Computed values

Compound; Space group; System; Theory; Atomic volume [Å³ per atom]; measured
BaCuFeO3; I4/mmm; -; r2SCAN+U; 14.2; -
coesite (SiO2); C2/c; +1.6% biaxial strain in the (010) plane; PET-MAD-S 1.6 (machine-learned potential); 11.7; unstrained SiO2 (C2/c): volume 12.71 Å³/atom (diffraction)